First-principles data

HfSnO4 (I-4m2, No. 119) (at T = 600 K) was studied in r²SCAN, where its median free path (heat carriers) equals 21 nm, its median speed (heat carriers) equals 2.9 km/s and its median lifetime (heat carriers) equals 6.5 ps.
Within r2SCAN+rVV10, C8H34Co4N4O18P6 (P-1, No. 2) is found to have an energy above hull of 114 meV/atom, a cohesive energy of 4.30 eV/atom and a density of 2.11 g/cm³.
Within r²SCAN, the (10-11) surface plane of GdCuO2 (P63/mmc, No. 194) (outermost layer a half-occupied layer of Gd, subsurface O, from the bulk band edges) is found to have a surface ionization energy of 3.48 eV.
Experimentally, unstrained InP (F-43m) has a band gap of 1.35 eV (300 K). Within r2SCAN+D3(BJ)-ATM, InP (indium(III) phosphide) (uniaxially strained by +2.4% along [110], zero transverse strain) is found to have a calculated band gap of 0.89 eV.
LaBi3Ge5HBO17 (P1, No. 1) was studied in r2SCANh, where its calculated least direct gap equals 4.42 eV and its density equals 5.91 g/cm³.
CaMgIn2 (Fm-3m, No. 225) was studied in r²SCAN, where its rms displacement along one axis at 298 K (Ca) equals 0.140 Å, its rms displacement along one axis at 298 K (Mg) equals 0.136 Å and its rms displacement along one axis at 298 K (In) equals 0.140 Å.
Within r2SCAN+rVV10, SnS monolayer/Re(0001) (remark: the sheet didn't stay whole) is found to have a unrelaxed work of separation of 3.35 J/m², a spacing of 2.57 Å, a work function of the contact of 5.11 eV and a change of vacuum level on adding the sheet of -0.384 eV.
K3AcPu2O9 (P3m1, No. 156) was studied in r2SCAN shifted to the HSE06 gap, where its refractive index at long wavelengths equals 2.09, its electronic permittivity equals 4.36, its refractive index at 589 nm equals 2.20, its birefringence at long wavelengths equals 0.010, its birefringence at 589 nm equals 0.011 and its onset of direct absorption at 1 per μm equals 2.90 eV.
Within r2SCAN+U, InTiO3 (Cmc21, No. 36) is found to have an energy of formation of -2.51 eV/atom.
Y12Ni6Bi (Im-3, No. 204) was studied in r²SCAN, where its electrons per atom (filled shells, Bi 6p) equals 3.9 and its band centre from the Fermi level (filled shells, Bi 6p) equals -2.99 eV.
In the lab, Li3VO4 (Pmn21) shows an optical gap of 3.87 eV (single crystal, UV-visible transmission edge). Within HSE06, Li3VO4 (lithium orthovanadate) (I-42m, No. 121) is found to have a calculated band gap of 5.74 eV.
MgNiF5 (P21/c, No. 14) was studied in r2SCAN+U, where its mean field temperature equals 74 K and its Curie Weiss temperature equals -70 K.
Within HSE12s, TiO (titanium monoxide) (P-62m, No. 189) is found to have a density of states within about 0.2 eV of the Fermi level of 0.064 states/eV per atom.
Rb2PbZnF6 (Fm-3m) (at 7.5 GPa) was studied in r²SCAN, where its lowest optical phonon at the zone centre (negative if imaginary) equals -84.08 cm⁻¹, its mean electronic relative permittivity equals 2.625, its long-wavelength refractive index (mean over directions) equals 1.620 and its birefringence (extraordinary less ordinary index) equals 0.000.
Ta2Ru3In (P4/mmm, No. 123) was studied in r²SCAN, where its net spin moment (with spin-orbit coupling) equals 0.36 μB per formula unit.
Within r²SCAN, In3Ga2P3Sb2 (Imm2) (remark: doubtful: the gap is so narrow that the bands may be crossed or inverted) is found to have a calculated smallest direct gap of 0.140 eV.
Within r²SCAN, SrP3 (C2/m, No. 12) (at T = 300 K) is found to have a frequency below which heat is carried (50%) of 47 cm-1 and a frequency below which heat is carried (90%) of 111 cm-1.
Within r²SCAN, the (311) surface of Sc2TiRh5B2 (P4/mbm) (ending in ScRhB over Sc) is found to have a work function of 4.05 eV.
Within r2SCAN+rVV10, C8H7EuO9S (P-1) is found to have an energy of formation of -0.97 eV/atom.
SnSbF5 (Cc, No. 9) was studied in r²SCAN, where its nearest neighbours (Sb–F) equals 1.91 Å and its nearest neighbours (Sn–F) equals 2.12 Å.
CaRuPd2Ga4 (R-3m, No. 166) was studied in r²SCAN, where its plasma frequency equals 4.16 eV, its rms Fermi velocity equals 6.27 ×10⁵ m/s, its resistivity times mean free path equals 19.1 ×10⁻¹⁶ Ω m², its lowest plasma frequency equals 2.08 eV, its highest plasma frequency equals 4.87 eV and its resistivity times mean free path along best axis equals 14.3 ×10⁻¹⁶ Ω m².
Within r²SCAN, Hf2Pt3Cu (P4mm, No. 99) is found to have a mean interband ε2 from 800 to 2500 nm of 16.
HfAlOxNy glass (Hf:Al = 53:47, O:N = 80:20) was studied in r2SCAN+rVV10 (remark: a learned potential made the glass), where its density equals 7.21 g/cm³.
In experiments on PbV2O6 (Pnma), the band gap is 2.6 eV. PbV2O6 (lead metavanadate) (Pnma, No. 62) was studied in HSE06, where its calculated band gap equals 3.37 eV.
Within AM05, Cs2SrSnGeTe4 (Cm, No. 8) is found to have a mean electron mass of 0.31 m_e.
Y4HfPd15 (P4/mmm, No. 123) was studied in r²SCAN, where its interband ε2 (3 eV) equals 22 and its interband ε2 (5 eV) equals 10.
Within r²SCAN, Ti6RhAu (Pm-3, No. 200) is found to have a states at the Fermi level of 0.81 per eV per atom.
In the lab, TaCr2 (P63/mmc) shows a volume of 14.11 Å³/atom (diffraction). TaCr2 (P63/mmc, No. 194) was studied in r²SCAN, where its volume equals 13.7 Å³/atom.
Within GGA-PBEsol, TaAg2Al5 (I4/mmm) is found to have a bulk modulus of 108 GPa.
Within PET-OMat-S (machine-learned potential), Fe5B2Si (I4/mcm) (at 9 GPa) is found to have a volume of 9.3 Å³/atom.
Within r²SCAN, Ti5NbMn4 (P4/mmm, No. 123) is found to have a shear modulus of 48 GPa.
Within r2SCAN+rVV10, C3H10CdCl2O2S (Pna21, No. 33) is found to have a hole mass (along c) of 3.8 m_e and a hole mass (along a) of 24 m_e.